Calculated properties

| Formula | Symmetry | System | Functional | Remark | Result | experimental value |
|---|---|---|---|---|---|---|
| tetragonal trinickel phosphide | - | - | BEEF-vdW | - | ΔHf -0.4 eV atom⁻¹ | formation enthalpy = -52.57 kcal/mol (298 K) |
| VPd6Au2 | P-62m | - | r2SCAN | - | DOS at the Fermi level (SOC included) 0.48 per eV per atom | - |
| monoclinic Ga3RuY3 | C2/m, No. 12 | - | r2SCAN | - | second-order elastic constant C46 -1.3 GPa | - |
| triclinic PuRbSiS4 | P-1, No. 2 | - | r²SCAN+rVV10 | - | average volume of rubidium atoms by Bader partitioning 28.0 Å3; average volume of plutonium atoms by Bader partitioning 20.4 Å3; average volume of silicon atoms by Bader partitioning 5.4 Å3; average volume of sulfur atoms by Bader partitioning 31.5 Å3 | - |
| trigonal V2O2H2BrCl | P3m1, No. 156 | - | r²SCAN+U+rVV10 | - | ΔHf -1.5 eV atom⁻¹ | - |
| MgCdSe2 | P-4m2 | - | HSE06 | - | single-crystal elastic constant C33 60.89 GPa; single-crystal elastic constant C44 24.25 GPa; ν_VRH 0.347; longitudinal sound speed in the polycrystalline material 4.032 km/s; polycrystalline transverse sound velocity 1.953 km/s; Debye temperature from elastic constants 216.1 K | - |
| wurtzite MgSe | P63mc | - | r²SCAN and r²SCAN+rVV10 | - | refractive index for light polarized perpendicular to the c axis 2.050; nc 2.074 | MgSe (phase not stated): refractive index = 2.42 (at 589 nm), refractive index = 2.48 (at 589 nm) |
| orthorhombic SrGe2 (strontium digermanide) | Pnma, No. 62 | neutral Ge vacancy (V_Ge) (site 1 of 3), 24-site supercell, μ_Ge at the Ge-rich limit | PBEsol | - | energy of formation 1.2 eV | - |
| orthorhombic Al2GaInN3P | Ima2, No. 46 | - | HSE06 | - | calculated electronic band gap 0.7 eV | - |
| monoclinic InGaZnO4 (IGZO) | P2/m, No. 10 | substitutional Sn impurity at the Ga site adjacent to an In vacancy (Sn_Ga–V_In), alloy with ordered site occupancy | HSE06 | Sn_Ga–v_In(+2) can rearrange into a lower defect; the host may rearrange around Sn_Ga–v_In(+2); a lower state of Sn_Ga–v_In(+2) may be missing; Sn_Ga–v_In can rearrange into a lower defect; shallow levels aren't counted | highest stable q 2 e | - |
| monoclinic Y4Te2SeS4 | C2/m, No. 12 | - | r²SCAN+rVV10 | - | ρ_calc 4.66 g/cm3; decomposition energy ΔEd (compound minus competing phases) 11 meV atom⁻¹; cohesive energy 5.45 eV atom⁻¹ | - |
| BaTiO3/SrZrO3 on PbSnO3(001) | - | - | a dielectric-dependent hybrid with spin–orbit coupling | - | ΔEv (BaTiO3 relative to SrZrO3) 0.916 eV; calculated band gap Eg of BaTiO3 3.064 eV; calculated band gap Eg of SrZrO3 5.913 eV | - |
| trigonal AlGaN2 | P3m1, No. 156 | substitutional Mg impurity at the Ga site (Mg_Ga), defect formation energy minimized over growth conditions | r²SCAN with HSE06 band edges | further charges may be stable | E_f(q = 0, EF = E_VBM) 2.07 eV; E_f(q = -1, EF = E_VBM) 2.80 eV | - |
| monoclinic WThBaN4 | P21/m, No. 11 | - | HSE06 | - | calculated electronic band gap 3.4 eV | - |
| rhombohedral Al4NiYGe2 | R-3m, No. 166 | - | r2SCAN | - | dNN(Ni–Al) 2.38 Å; dNN(Al–Ge) 2.56 Å; dNN(Y–Ge) 2.93 Å | - |
| Ba3Pb2(BO3)3Cl | C2221 | - | r2SCAN | - | largest electro-optic tensor element rij 0.96 pm/V; maximum electro-optic figure of merit n³r 6.44 pm/V; maximum electro-optic figure of merit n³r/ε (ε along the field) 0.33 pm/V | - |
| Zr3GeO8 (001) [I-42m] on a BiVO4 (010) [C2/c] substrate | - | - | r²SCAN+rVV10 | - | work of separation per unit area 2.11 J/m^2; minimum distance across the interface d_min 2.21 Å; interface dipole -0.154 eV | - |
| cubic MoSrBa2O6 | Fm-3m, No. 225 | - | r2SCAN | - | shear modulus (VRH average) 41.54 GPa; E_Hill 111.2 GPa; single-crystal elastic constant C11 238.5 GPa; single-crystal elastic constant C12 53.05 GPa; single-crystal elastic constant C44 22.61 GPa | - |
| rhombohedral V2Zn3CaO8 | R-3m, No. 166 | - | SOGGA | - | total magnetic moment per atom 0.1 μB/atom | - |
| triclinic NiSi3P2(11-1) surface | P1, No. 1 | terminated by 2 P, with SiP beneath | r2SCAN | - | WF 5.5 eV | - |
| Li5Ni3Co2O10 | P-1 | - | r²SCAN+U | - | dNN(Co–O) 1.83 Å; dNN(Ni–O) 1.92 Å; dNN(Li–O) 1.99 Å | - |
| scheelite strontium tungstate | - | +1.6% uniaxial strain parallel to [110] | PBEsol | without LO-TO splitting | ω_max(Γ) 913 1/cm | unstrained SrWO4 (I41/a): highest zone-centre phonon = 921 cm⁻¹ (room-temperature Raman scattering) |
| amorphous titanium silicon oxide (Ti0.9Si0.1O2) | - | - | r²SCAN+rVV10 | a learned potential made the glass; this method failed its lab check; its conductivities tend to be low | κAF(100 K) 0.520 W/m-K; κAF(150 K) 0.766 W/m-K; κAF(200 K) 0.945 W/m-K; κAF(250 K) 1.07 W/m-K; κAF(400 K) 1.28 W/m-K; κAF(500 K) 1.35 W/m-K | - |
| hexagonal W3Te2Se4 | P-6m2, No. 187 | substitutional Sm impurity at the W site (Sm_W), 2h site at (1/3, 2/3, 0.33) | r²SCAN+rVV10 with HSE06 band edges | further charges may be stable | N_unpaired (excluding 4f, q = 0) 1 | - |